Computed values

Q: What does r2SCAN with HSE06 band edges give for V(O) in zinc rhodium oxide (Fd-3m)?
A: The ZPL energy for hole capture by the -1 charge state is 2.32 eV, the reorganization energy for hole capture by the q = -1 defect is 0.40 eV, the mean phonon energy Eph for capture of a hole by the -1 charge state is 43 meV, the lower bound on the Huang–Rhys factor S for hole capture in charge state -1 is 9.2, the classical barrier ΔEb for non-radiative hole capture in the -1 charge state is 2.30 eV and the peak photon energy emitted if hole capture by the -1 charge state is radiative is 1.92 eV.

Task: estimate the r2SCAN result for Sr2NiRuZn6 (R-3m).
Answer: bulk elastic modulus 68 GPa

Q: What does r2SCAN give for Cs3Rb3ZnF8 (R-3m)?
A: The shortest Zn–F distance is 2.09 Å, the shortest Rb–F distance is 2.74 Å and the shortest Cs–F distance is 2.90 Å.

Q: What does r2SCAN give for SrCaCu2Ga2 (P-3m1)?
A: The shear modulus is 18.6 GPa, the modulus of elasticity in tension is 49.7 GPa, the Poisson's ratio ν is 0.34, the mass per unit volume is 4.96 g/cm³, the bulk modulus is 44.8 GPa and the universal anisotropy is 1.3.

Task: estimate the r2SCAN+U result for Sr4AmTi5O15 (C2/m).
Answer: N(EF) including spin-orbit coupling 0.25 per eV per atom

Experimentally, GaAl2N3 (alloy, P63mc) has a band gap of 4.87 eV (film, optical transmittance and reflectance).
Q: What does revM06 give for GaAl2N3 (Imm2)?
A: The theoretical Eg^dir is 6.432 eV.

Q: What does PBEsol give for MnFe4Co2Pt (I4/mmm) (with the lattice vectors of MnFe4Co2Ni)?
A: The magnetic moment per atom is 2.1 μB/atom.

Q: What does DD-RSH-CAM give for Gd(C) in zinc-blende silicon carbide (remark: further charges may be stable; 4f levels left out)?
A: The (+3/+2) defect level above the top of the valence band is 1.21 eV, the (+3/+2) defect level below the bottom of the conduction band is 1.24 eV, the (+2/+1) defect level above the top of the valence band is 1.71 eV and the (+2/+1) defect level below the bottom of the conduction band is 0.74 eV.